| Formula | Symmetry | Method | Result | experiment |
|---|---|---|---|---|
| NbAs$_2$ | C2/m, No. 12 | PET-OMat-S (machine-learned potential) | average volume per atom 19 A^3/atom | volume 18.01 Å³/atom (295 K, diffraction) |
| IrAgF$_5$ | C2/c, No. 15 | HSE06 | calculated E$_{gap}$ 2.2 eV | - |